Fe₂PtAl (space group P4/mmm) by r²SCAN + spin-orbit coupling => total spin magnetisation (μ₀M_spin) 1.21 T
Ti6CoNi5 (space group C2/m) by r²SCAN + spin-orbit coupling => total spin magnetisation (μ₀M_spin) 0.14 T
FePd6Au (space group P4/mmm) by r²SCAN + spin-orbit coupling => total spin magnetisation (μ₀M_spin) 0.51 T
Sc₆Mn₂Zn (space group Immm) by r²SCAN + spin-orbit coupling => total spin magnetisation (μ₀M_spin) 0.26 T
TiMn₅Co₆ (space group Immm) by r²SCAN + spin-orbit coupling => total spin magnetisation (μ₀M_spin) 1.76 T
Fe3Ni (space group P4/mmm) by r²SCAN + spin-orbit coupling => total spin magnetisation (μ₀M_spin) 2.35 T
CrCoAs (space group P6̄2m) by r²SCAN + spin-orbit coupling => total spin magnetisation (μ₀M_spin) 1.25 T
ZrNi₂Rh (space group P4/mmm) by r²SCAN + spin-orbit coupling => total spin magnetisation (μ₀M_spin) 0.14 T
Fe₂Rh₃Zn (space group P4/mmm) by r²SCAN + spin-orbit coupling => total spin magnetisation (μ₀M_spin) 1.33 T
Y₂CoOs₃ (space group R3̄m) by r²SCAN + spin-orbit coupling => total spin magnetisation (μ₀M_spin) 0.12 T
Fe₃RhPd₂ (space group Cmmm) by r²SCAN + spin-orbit coupling => total spin magnetisation (μ₀M_spin) 1.61 T
ScCoNi₂Ga₄ (space group R3̄m) by r²SCAN + spin-orbit coupling => total spin magnetisation (μ₀M_spin) 0.14 T
Ru2PdPt3 (space group P4/mmm) by r²SCAN + spin-orbit coupling => total spin magnetisation (μ₀M_spin) 0.23 T
Sr3Y2BiCu3FeO12 (space group Amm2) by r²SCAN + spin-orbit coupling => total spin magnetisation (μ₀M_spin) 0.16 T
Fe₄Zn (space group Fmmm) by r²SCAN + spin-orbit coupling => total spin magnetisation (μ₀M_spin) 2.05 T
Fe₆Ni₅Rh (space group Cmmm) by r²SCAN + spin-orbit coupling => total spin magnetisation (μ₀M_spin) 1.82 T
BaCo₄B₄ (space group P4₂/n) by r²SCAN + spin-orbit coupling => total spin magnetisation (μ₀M_spin) 0.24 T
FeNi4Pt3 (space group Immm) by r²SCAN + spin-orbit coupling => total spin magnetisation (μ₀M_spin) 0.88 T
MnCoGe (space group P6̄2m) by r²SCAN + spin-orbit coupling => total spin magnetisation (μ₀M_spin) 1.39 T; vs observed: MnCoGe (Pnma): saturation moment per atom 1.387 μB (polycrystal, 5 K, SQUID magnetometry)
Ni₇Rh₂Pd (space group P1̄) by r²SCAN + spin-orbit coupling => total spin magnetisation (μ₀M_spin) 0.75 T
Ti₃Co₂Ni (space group P3̄m1) by r²SCAN + spin-orbit coupling => total spin magnetisation (μ₀M_spin) 0.06 T
FeNi₁₂Sb₃ (space group P4/mmm) by r²SCAN + spin-orbit coupling => total spin magnetisation (μ₀M_spin) 0.37 T
Fe₃TeO₈ (space group P2) by r²SCAN + spin-orbit coupling => total spin magnetisation (μ₀M_spin) 0.37 T
ScMg₂Co (space group P4mm) by r²SCAN + spin-orbit coupling => total spin magnetisation (μ₀M_spin) 0.09 T
Nb3Fe8Ga (space group R3m) by r²SCAN + spin-orbit coupling => total spin magnetisation (μ₀M_spin) 1.16 T
Ca₃Ni₈Sn (space group R3m) by r²SCAN + spin-orbit coupling => total spin magnetisation (μ₀M_spin) 0.09 T
Ca₂CrO₃(PO₄) (space group Cm) by r²SCAN + spin-orbit coupling => total spin magnetisation (μ₀M_spin) 0.08 T
CoNi₄Cu (space group P4/mmm) by r²SCAN + spin-orbit coupling => total spin magnetisation (μ₀M_spin) 0.83 T
rhombohedral Cr2Se3 (space group R-3) by r²SCAN + spin-orbit coupling => total spin magnetisation (μ₀M_spin) 0.68 T
Fe₃Ge (space group I4/mmm) by r²SCAN + spin-orbit coupling => total spin magnetisation (μ₀M_spin) 1.84 T; vs observed: Fe3Ge (Ni3Sn type, P63/mmc): saturation moment per atom 1.43 μB
VFeRh₂ (space group P4/mmm) by r²SCAN + spin-orbit coupling => total spin magnetisation (μ₀M_spin) 0.52 T
CoRhPt₂ (space group Cmmm) by r²SCAN + spin-orbit coupling => total spin magnetisation (μ₀M_spin) 0.68 T